Calculated properties

Cr-Ir compound CrIr in P63/mmc, no. 194 by r2SCAN -> density 14.73 g/cm³, energy above competing phases 73 meV/atom, cohesive energy 5.46 eV/atom, states at Fermi level 0.74 per eV per atom
Nb2VB6 (niobium vanadium boride) in R-3m, no. 166 by LDA -> volume 9 Å³/atom
ScYGaN3 (scandium yttrium gallium nitride) in P3m1, no. 156 by PBE -> hole mass (harmonic mean over directions) 0.630 m_e, shear modulus (Hill average) 88.24 GPa, Young's modulus (Hill average) 228.4 GPa, elastic constant C11 340.5 GPa, elastic constant C12 125.6 GPa
Mn2GeRuO6 in R3, no. 146, start: HSE06 by G0W0@HSE06 -> band gap by G0W0 from HSE06 1.48 eV, least direct gap within one spin by G0W0 from HSE06 1.48 eV, splitting of the conduction edge between the spins by G0W0 from HSE06 2.34 eV, splitting of the valence edge between the spins by G0W0 from HSE06 0.99 eV
Na2Bi2Al3F17 (sodium bismuth aluminum fluoride) in C2/m, no. 12 by r2SCAN -> density 4.78 g/cm³, energy above competing phases 47 meV/atom, cohesive energy 4.63 eV/atom
Hf6CoGa2 in P-62m by r2SCAN -> net magnetic moment 0.0 μB/atom
Ba2ZnAs2 in Ibam, temperature: 300 by Boltzmann equation in PET-MAD, on a structure that the potential relaxed and DFT didn't -> share of the lattice thermal conductivity that is tunnelling between modes at 300 K by the Boltzmann equation in a learned potential 11 %, share of the heat-carrying phonons' scattering that is by four-phonon collisions at 300 K by the Boltzmann equation in a learned potential 6 %, free path beyond which half of the heat is carried at 300 K by the Boltzmann equation in a learned potential 11.4 nm
LiCu2F6 (lithium copper fluoride) in P42/mnm, no. 136 by r2SCAN -> volume 10 Å³/atom
K2NaBN2 in C2/m, no. 12 by the Wannier-Mott model (on r2SCAN's masses and permittivity) -> radius of the exciton by the Wannier-Mott model 3.2 Å, binding energy of the exciton by the Wannier-Mott model 0.721 eV
PdH (palladium hydride) in P3m1, no. 156 by r2SCAN -> volume 9 Å³/atom; vs experiment: PdH (Fm-3m): volume 8.12 Å³/atom (diffraction)
NbW2S4Se2 in Cm, no. 8, 2D form, thickness 1 layer by PBE+D3(BJ) -> cleavage energy 0.6 J/m2
NaMnO2 (sodium manganese oxide) in Pmmn, no. 59 by r2SCAN+U+rVV10 -> density 4.29 g/cm³, energy above competing phases -70 meV/atom; vs experiment: density 4.2 g/cm³ (β)
LiAgGa2S4 (lithium silver gallium sulfide) in I-4, no. 82 by HSE06 -> calculated least direct gap 3.21 eV
TlScSe2 (thallium scandium selenide) in P63/mmc, no. 194 by r2SCAN+rVV10 -> net magnetic moment 0.0 μB/atom
TiTaO4 (titanium tantalum oxide) in Cmmm, no. 65, external pressure of 7.5 GPa by LDA+U -> density of states within about 0.2 eV of the Fermi level 0.454 states/eV per atom, spin polarisation near the Fermi level 48.78 %, largest spin moment on one atom 0.370 μB
Ti-Al compound TiAl in P-3m1, no. 164 by PBE -> volume 17 Å³/atom
Sc3Ga3Al2O12 (scandium gallium aluminum oxide) in Ia-3d, no. 230 by r2SCAN -> density 4.74 g/cm³, energy above competing phases 36 meV/atom, cohesive energy 6.11 eV/atom
BaHfN2 (barium hafnium nitride) in P4/nmm, no. 129 by r2SCAN -> density 7.97 g/cm³, energy above competing phases -115 meV/atom, cohesive energy 6.07 eV/atom
C15 LaNi2 in Fd-3m, no. 227 by PET-OMat-S (machine-learned potential) -> volume 16 Å³/atom; vs experiment: volume 15.86 Å³/atom (diffraction)
Zr3CN in R3m, no. 160 by PBEsol (remark: without LO-TO splitting) -> highest zone-center phonon frequency 563 cm-1
Gd-Cr-Pt compound Gd2Cr3Pt15 in R-3m, no. 166 by r2SCAN -> volume 16 Å³/atom
La-Rh-Sn compound LaRhSn2 in Cmcm, no. 63 by PBE -> shear modulus 31.3 GPa, Young's modulus 83 GPa
NaF2 (sodium fluoride) in I4/mmm, no. 139 by PBE -> density 2.59 g/cm³, energy above competing phases 35 meV/atom, cohesive energy 2.94 eV/atom, states at Fermi level 0.20 per eV per atom
Hf2Al in I4/mcm by PBE -> density of states within about 0.2 eV of the Fermi level 1.028 states/eV per atom
CsCuF3 (cesium copper fluoride) in I4/mcm, no. 140 by r2SCAN -> largest atomic moment 0.76 μB, magnetisation 0.14 T
hexagonal close-packed Y by r2SCAN -> density of states within about 0.2 eV of the Fermi level 1.867 states/eV per atom, mean Fermi velocity 2.822 10⁵ m/s, Drude plasma energy (mean over directions) 3.925 eV, Drude plasma energy (in the basal plane) 3.228 eV, Drude plasma energy (along c) 5.037 eV, resistivity times mean free path, ρλ (mean over directions) 10.76 10⁻¹⁶ Ω m²
Na2Ta3O6 (sodium tantalum oxide) in P6322, no. 182 by r2SCAN+rVV10, for the best-conducting or the mean polarisation -> photon energy at which transitions between bands give an ε2 of 1 for the best-conducting or the mean polarisation 0.64 eV, energy of the lowest plasmon for the best-conducting or the mean polarisation 1.06 eV
BaSmMn2O5 (barium samarium manganese oxide) in P4/mmm, no. 123 by HSE06 -> density 6.64 g/cm³, energy above competing phases -13 meV/atom
half-Heusler LiZnAs, -1% isotropic strain within the (001) plane by LDA -> volume 16 Å³/atom
HgBr (mercury bromide) in I4/mmm, no. 139, start: r²SCAN by GW (G0W0@r2SCAN) -> calculated band gap 3.3 eV
V2RuB2 (vanadium ruthenium boride) in P4/mbm, no. 127 by r2SCAN -> largest atomic moment 0.25 μB, magnetisation 0.16 T, size of the spin polarisation at Fermi level 5 %, lead of parallel spins over the best other order 1 meV per magnetic atom
double perovskite Ca2CrOsO6 by r2SCAN+rVV10 -> density 6.30 g/cm³, cohesive energy 5.88 eV/atom